According to LDA (VWN), tetragonal Rh4Ni (I4/m) (at 2.5 GPa) has a density of states within about 0.2 eV of the Fermi level of 1.499 states/eV per atom.

According to r2SCAN meta-GGA, orthorhombic MoCoB3 (Cmcm) has an energy of formation of -0.31 eV per atom.

At the r2SCAN meta-GGA level, Sc5ZrCo6 (Cmmm) shows an elastic constant (C11) of 197 GPa, an elastic constant (C12) of 70.2 GPa, an elastic constant (C13) of 56.3 GPa, an elastic constant (C22) of 197 GPa, an elastic constant (C23) of 56.7 GPa and an elastic constant (C33) of 212 GPa.

According to HSE06 hybrid DFT, triclinic TiTaSbO6 (P-1) has a calculated band gap of 3.67 eV.

According to r2SCAN meta-GGA, tetragonal Hf2ZrGa2 (P4/mbm) has a mean Bader charge (Hf) of 1.10 e, a mean Bader charge (Zr) of 0.93 e and a mean Bader charge (Ga) of -1.56 e.

At the r2SCAN with HSE06 band edges level, the point defect La_Ca in monoclinic CaMgGe2O6 (C2/c) (in the growth that favours it most) shows a formation energy with Fermi level in mid gap of -0.52 eV.

According to r2SCAN + spin-orbit coupling, tetragonal Fe6IrPt (P4/mmm) has a spin magnetisation of 2.15 T.

At the r2SCAN meta-GGA level, orthorhombic Ca3Al2Ge3 (Cmcm) shows a resistivity times mean free path along worst axis of 863 ×10⁻¹⁶ Ω m².

According to HSE06 hybrid DFT, cubic NiTi2S4 (Fd-3m) has a calculated band gap of 0.00 eV.

At the r2SCAN shifted to the HSE06 gap level, orthorhombic BaEr2S4 (Pnma) shows a refractive index at long wavelengths of 2.33, an electronic permittivity of 5.42, a refractive index at 589 nm of 2.44, a birefringence at long wavelengths of 0.047, a birefringence at 589 nm of 0.060 and an onset of direct absorption at 1 per μm of 3.46 eV.

At the HSE06 hybrid DFT level, CaZrN2 (R-3m) shows an energy of formation of -1.61 eV per atom.

According to PET-OMat-S (machine-learned potential), Ti3Ru4Ni2Al3 (P-3m1) (P-3m1 order with 67% unlike pairs) has an energy of formation of -0.74 eV per atom.

According to r2SCAN+rVV10, orthorhombic MgScInSe3 (Cmcm) has an energy of formation of -1.30 eV per atom.

At the r2SCAN+U level, monoclinic K2Sr2NpO6 (C2/m) shows an energy of formation of -2.80 eV per atom.

At the r2SCAN+rVV10 level, Tl2CeI6 (R-3) shows a nearest neighbours (Ce–I) of 3.02 Å and a nearest neighbours (Tl–I) of 3.47 Å.

At the r2SCAN meta-GGA level, tetragonal SrSO4 (I4_1/a) shows a field gradient Vzz (Sr) of -1.02 ×10²¹ V/m², a field gradient's asymmetry (Sr) of 0.00, a quadrupole coupling size (Sr) of 7.54 MHz, a highest NQR line (Sr) of 1.26 MHz, a field gradient Vzz (S) of 0.148 ×10²¹ V/m² and a field gradient's asymmetry (S) of 0.00. As measured, SrSO4 (Pnma) has a field gradient asymmetry of 0.7 (for Sr, by solid-state NMR, on a powder), a quadrupole coupling of 28.3 MHz (for Sr, for ⁸⁷Sr, by solid-state NMR, on a powder) and a field gradient asymmetry of 0.84 (for S, give or take 0.1, by solid-state NMR).